{"formula": "TaPt2", "sg": "Cmcm", "lab value": "volume 15.90 Å³/atom (diffraction)", "xc": "r2SCAN+rVV10", "volume [Å³/atom]": 15.9}